Computed values

[r²SCAN+U] Mn2Ti3O8 (space group C2/m): avg. spin mag. moment per Mn (own + induced) = 5 μB
[r²SCAN+rVV10] zinc-blende GaP (space group F-43m), (110) surface: valence band maximum below the vacuum level = 5.55 eV; vs measured: surface ionisation energy = 6.01 eV ((110) face)